Q: What does PBEsol give for KLaS2 in R-3m (uniaxial ε_[1-100] = +3%, ε⊥ = 0)?
A: The computed E_gap is 2.57 eV.
In the lab, KLaS2 (R-3m) shows a band gap of 3.82 eV (doped, band edge in photoluminescence excitation).

Q: What does SCAN0 give for La3ScS6 in P3m1?
A: The computed E_gap is 3.72 eV.